Computed values

NiTa2O6 in P42/mnm; r2SCAN+rVV10; largest spin moment on one atom 1.690 μB [expt.: ordered moment = 1.93 μB (for Ni, at 2 K, by neutron diffraction, on a powder)]